C16H15ClN4O2 (space group P-1); r2SCAN+rVV10; cell volume per atom: 9 Å³ per atom
PbGa₂S₂Se₂ (space group Cccm); r²SCAN; cell volume per atom: 25 Å³ per atom
ScOs₂ (space group Fd3̄m); GGA-PBEsol; cell volume per atom: 16 Å³ per atom
InGeTe₃ (space group R3̄); r2SCAN+D3(BJ); cell volume per atom: 32 Å³ per atom
Ta₄CoSi (space group Cmme); r²SCAN; cell volume per atom: 16 Å³ per atom
CaCO₃ (space group P1̄); r²SCAN; cell volume per atom: 12 Å³ per atom; vs measured: volume = 11.35 Å³/atom (293 K, diffraction)
MnAl₆Pb₂ (space group P6̄2m); HSE (remark: doubtful); cell volume per atom: 20 Å³ per atom
NaNbO(SeO₃)₂ (space group Cmc2₁); r2SCAN+rVV10; cell volume per atom: 14 Å³ per atom
WNb₃C₂N₂ (space group P3m1); HSE; cell volume per atom: 11 Å³ per atom
Hf₂VPt (space group P4/mmm); r²SCAN; cell volume per atom: 18 Å³ per atom
HfRh₅ (space group Cmmm), biaxially strained by -0.5% in the (001) plane; HSE; cell volume per atom: 14 Å³ per atom
Nb₆Ru₅Pt (space group C2/m); r²SCAN; cell volume per atom: 16 Å³ per atom